First-principles data

## Mg2NF (I41/amd), -2% isotropic strain within the (110) plane
PBEsol results
atomic volume: 11 Å³/atom
observed: unstrained Mg2NF (I41/amd): volume = 11.00 Å³/atom (diffraction)

## Li2RuTeO6 (Pnn2)
r2SCAN results
energy above hull (E_hull): 19 meV atom⁻¹
crystal binding energy relative to isolated atoms: 4.39 eV atom⁻¹
density: 5.38 g/cm^3
formation enthalpy with spin-orbit coupling: -1.508 eV atom⁻¹

## Ag5Rh2F12 (C2/m)
r²SCAN shifted to the HSE06 gap results
calculated absorption edge offset above E_g: 0.06 eV
direct optical absorption onset E_onset at 10 μm⁻¹: 1.93 eV
maximum theoretical PV efficiency for a 0.5-micrometer-thick absorber (direct absorption only): 23.4 %

## BaNpO2(PO4)·H2O (P21/c), (110)-oriented surface, terminated by OH (out of BaO2PH) over H, H (out of NpO3H), O, OH (out of O2H), O (out of BaO), BaO (out of BaO3H), NpO3 (out of NpO3H), Np, P, BaOP (out of BaO2PH) and O
r2SCAN results
ionisation energy of the slab (vacuum level minus highest occupied level): 4.11 eV
average surface stress (f_xx + f_yy)/2 (positive in tension): 0.6 N/m

## 6H-SiC(000-1) covered by PdSb
r2SCAN results
γ_int: 1.34 J/m2

## CsCuUTe4 (P21/m)
r²SCAN+rVV10 results
average atomic basin volume of cesium from Bader analysis: 38.0 Å³
average atomic basin volume of copper from Bader analysis: 15.3 Å³
average atomic basin volume of uranium from Bader analysis: 21.9 Å³
average atomic basin volume of tellurium from Bader analysis: 39.4 Å³

## La2ZnScSe5 (Cmc21)
r2SCAN results
plasma frequency: 2.13 eV
root-mean-square Fermi velocity: 4.38 ×10⁵ m/s
λ × ρ_0: 49.6 ×10⁻¹⁶ Ω m²
minimum plasma frequency: 0.64 eV
largest principal plasma frequency: 2.89 eV
product of bulk resistivity and mean free path (ρ_0λ) along the optimal axis: 28.0 ×10⁻¹⁶ Ω m²

## LaGeNbO6 (P-31c)
PBEsol results
elastic tensor component C33: 174.2 GPa
elastic tensor component C44: 54.69 GPa
ν_H: 0.336
polycrystalline longitudinal sound velocity: 6.255 km/s
isotropic aggregate V_S: 3.107 km/s
Debye temperature from elastic constants: 440.3 K

## Ca3Pd2Ga7 (R-3m)
r2SCAN results
reflectivity for light of wavelength 450 nm: 51 %
reflectivity for light of wavelength 550 nm: 60 %
reflectivity for light of wavelength 633 nm: 64 %
reflectivity for light of wavelength 650 nm: 66 %

## WRuCu (I4mm)
HSE06 results
electronic density of states near the Fermi level (within about 0.2 eV): 0.521 states/eV per atom
avg. Fermi velocity v_F: 3.660 10⁵ m/s

## Td-MoTe2/WSe2 monolayer junction
r²SCAN+rVV10 with HSE06 band edges results
remark: this method failed a lab check: a barrier's change between two contacts, against spectra
barrier height Φ_Bn: 1.192 eV
barrier height Φ_Bp: 0.557 eV

## ordered AlSb0.75As0.25 (P-43m), Fe_Al center
the study of a defect (r²SCAN+rVV10, against HSE06's band edges) results
defect formation energy (DFE) with E_F at the center of the band gap, under defect-favoring growth conditions: 1.53 eV

## Fe7TlN2 (P4/mmm)
SOGGA results
magnetic moment: 1.2 μ_B/atom

## NiZr2O5 (Cmcm)
r²SCAN+U results
max. atomic moment: 1.70 Bohr magnetons
magnetization: 0.00 T
FM stabilisation energy against the most favourable competing order: -2 meV per magnetic atom

## cubic PbSe(111) on a hexagonal MoSe2(0001) substrate
r²SCAN+rVV10 results
work of separation per unit area: 0.271 J/m2
smallest cross-interface atomic separation: 3.33 Å
interface dipole: -0.168 eV

## clinopyroxene MgGeO3, (010)-oriented surface, terminated by 2 O over Mg, from the bulk band edges
r2SCAN results
CBM depth below vacuum: 3.6 eV

## SrWF6 (P-1)
r²SCAN+U shifted to the HSE06 gap results
calculated absorption edge offset above E_g: 1.19 eV
direct optical absorption onset E_onset at 10 μm⁻¹: 6.54 eV
linear absorption coefficient (direct transitions, 589 nm): 0.00 per μm
maximum theoretical PV efficiency for a 0.5-micrometer-thick absorber (direct absorption only): 0.6 %

## Cu3Sc3SiSe8 (P-4)
HSE06 results
remark: without LO-TO splitting
highest-frequency Γ mode without LO–TO splitting: 423 1/cm

## Mg4Sc3S8 (C2/m)
r2SCAN results
plasma frequency: 2.42 eV
root-mean-square Fermi velocity: 4.69 ×10⁵ m/s
λ × ρ_0: 40.7 ×10⁻¹⁶ Ω m²
minimum plasma frequency: 1.67 eV
largest principal plasma frequency: 2.84 eV
product of bulk resistivity and mean free path (ρ_0λ) along the optimal axis: 30.4 ×10⁻¹⁶ Ω m²

## CoAuAl (F-43m)
r2SCAN results
remark: not the ground state
ΔE_f: 0.1 eV atom⁻¹

## Sc6NiZn5 (Cmmm)
r2SCAN results
reflectivity for light of wavelength 450 nm: 45 %
reflectivity for light of wavelength 550 nm: 45 %
reflectivity for light of wavelength 633 nm: 46 %
reflectivity for light of wavelength 650 nm: 46 %

## La6IrP2Se3 (C2/m)
r²SCAN+rVV10 results
DOS(E_F): 0.46 per eV per atom

## Ti3Cu (Pm-3n)
LDA results
ΔE_f: -0.1 eV atom⁻¹

## I-42d CuInTe2(001) on I-42d CdSnAs2(100), fit 2
r²SCAN+rVV10 results
min. cross-interface atomic distance: 2.34 Å

## GaN/Ga0.375Al0.625N heterojunction grown on GaN(0001)
HSE06 + SOC results
remark: this method failed a lab check: barrier for holes
valence band lineup (first layer measured from the second layer): 0.369 eV

## Fr2NaAmCl6 (Fm-3m)
r²SCAN+rVV10 results
VB effective density of states at 300 K: 1.1e+21 cm^-3
splitting between the top valence band and the next same-spin band: 0.00 eV
absolute VBM↑–VBM↓ separation: 1.64 eV

## ordered Hf0.25Ti0.75N (Pm-3m), dilute Pt impurity
r2SCAN results
remark: it replaces N
ΔH_sol at saturation: 3.38 eV
relaxation volume ΔV_rel: 15.0 Å³ per solute atom

## Y3SiN2 (P63/mmc)
r2SCAN results
density: 5.11 g/cm^3
E_compound − E_competing phases: 158 meV atom⁻¹
crystal binding energy relative to isolated atoms: 5.88 eV atom⁻¹
DOS at E_F: 0.17 per eV per atom

## Cu2In2TeS3 (C2)
r2SCAN results
Bader partial charge averaged over Cu sites: 0.46 e
Bader partial charge averaged over In sites: 1.17 e
Bader partial charge averaged over Te sites: -0.51 e
Bader partial charge averaged over S sites: -0.92 e

## CaMg2In9 (P4/mmm)
r2SCAN results
σ_abs/V for a small spherical nanoparticle in water at λ = 400–700 nm: 6.3 μm²/μm³
σ_abs/V for a small spherical nanoparticle in water at λ = 700–1350 nm: 1.2 μm²/μm³

## BAl3P3As (Pmm2)
PBEsol+D3 results
average electron effective mass: 0.37 m₀

## AlF3 (Pm-3m)
r²SCAN0 results
magnetic moment: 0.0 μ_B/atom